Compound, Space group, System, Method, Remark, Work function [eV], measured
Zr2TiN, Immm, "(010) surface, 4.1 Å film", DFT-PBEsol, -, 3.3, -
ScGeTe, P4/nmm, (001) surface, DFT-r2SCAN, -, 5.5, -
Zr₃Ag₅ intermetallic, P4/mmm, "(1 1 0)-oriented surface, 7.1 Å thick", HISS, -, 4.1, -
InAsTe₃(0 0 1) surface, P2₁/m, -, r2SCAN+rVV10, -, 5.3, -
NiRh₃ intermetallic, P6₃/mmc, (101̄0)-oriented surface, DFT-r2SCAN, -, 4.9, -
CaIr₃B₂ (calcium iridium boride), P6/mmm, (303̄1)-oriented surface, DFT-r2SCAN, -, 4.2, -
YCu₂Si₂ (yttrium copper silicide), P4/nmm, (1 0 1)-oriented surface, DFT-r2SCAN, -, 3.3, -
RhZn₅ intermetallic, Immm, "(0 1 1)-oriented surface, terminated by Zn over Rh", DFT-r2SCAN, -, 4.5, -
MgZrZnIn intermetallic, Pmmm, "(1 0 0)-oriented surface, terminated by MgZr over ZnIn", DFT-r2SCAN, -, 4.1, -
Ir4Co, I4/m, "(110) surface, 4.2 Å film", DFT-HSE06, doubtful, 5.1, -
MgTiZn₂ intermetallic, Fm3̄m, "(1 1 0)-oriented surface, 6.7 Å thick", mBEEF, -, 4.5, -
NiIrGe₂ (nickel iridium germanide), P2₁/c, "(1 0 1̄)-oriented surface, nonmagnetic calculation", r2SCAN+rVV10, -, 4.7, -
Y4MgAg2Zn, R-3m, "(0001) surface, ending in Ag over Y", DFT-r2SCAN, -, 3.1, -
cubic V₃Si(1 1 0) surface, -, terminated by half a layer of V over V and Si, DFT-r2SCAN, -, 3.9, "V3Si (A15 (beta-tungsten structure), Pm-3n): work function 4.4 eV ((001) face, previous measurement quoted)"
Pa(1 0 0) surface, I4/mmm, terminated by half a layer of Pa over Pa, DFT-r2SCAN, -, 3.3, -
BaCaAu2In2, P-3m1, "(0001) surface, ending in Ba over AuIn", DFT-r2SCAN, -, 2.6, -
RhAuAl₂ intermetallic, Cmme, (1 0 0)-oriented surface, DFT-r2SCAN, -, 4.8, -
Sc5Ge4, Cmce, (201) surface, DFT-r2SCAN, -, 3.9, -
GeSi₆₄(1 0 0) surface, P4̄3m, "terminated by 7 Si (out of 8 Si) over GeSi₈, 8 Si and 8 Si", DFT-r2SCAN, -, 4.9, -
Y₅MgIn₃ intermetallic, P6₃/mcm, (101̄2)-oriented surface, DFT-r2SCAN, -, 3.5, -
AuCuSn₃ intermetallic, P1̄, "(1 0 0)-oriented surface, 7.7 Å thick", DFT-r2SCAN, -, 4.2, -
Ba₃Al₂SnSi (barium aluminum tin silicide), Imm2, "(0 1 1)-oriented surface, terminated by Ba over Ba and Sn", DFT-r2SCAN, -, 2.5, -
Nb₂V₄InSn intermetallic, P4/mmm, (2 1 1)-oriented surface, DFT-PBEsol, -, 4.0, -
Zr₃O (zirconium oxide), P6₃22, "(101̄0)-oriented surface, terminated by Zr₂O over 2 Zr", DFT-r2SCAN, -, 3.0, -
LaMg₂Ni intermetallic, Cmcm, "(1 0 0)-oriented surface, terminated by LaMg₂Ni over LaMg₂Ni", DFT-r2SCAN, -, 3.1, -
Ca₂Pd₃Sb (calcium palladium antimonide), P6₃/mmc, "(101̄0)-oriented surface, 4.8 Å thick", TASK, -, 2.6, -
Ca₃Zn₂Al₄ intermetallic, C2/m, "(1 0 0)-oriented surface, terminated by Ca over Al", DFT-r2SCAN, -, 2.9, -
LaNiIn intermetallic, P6̄2m, "(112̄1)-oriented surface, terminated by 2 Ni over 2 La", DFT-r2SCAN, -, 3.1, -
BaMg2Au, -, "(001) film, about 13 Å thick (on the ordered crystal's own axes), with In for the outermost Mg", DFT-HSE06, -, 3.6, -
Sc₃Pd₂Au₄ intermetallic, I4/mmm, (1 1 0)-oriented surface, DFT-r2SCAN, -, 4.0, -
Ti₂RhSi₂ (titanium rhodium silicide), C2/m, "(1 0 0)-oriented surface, 8.6 Å thick", DFT (LDA), -, 4.1, -
PuGa₂ intermetallic, P6/mmm, "(0001)-oriented surface, terminated by 2 Ga over Pu", DFT-r2SCAN, -, 4.2, -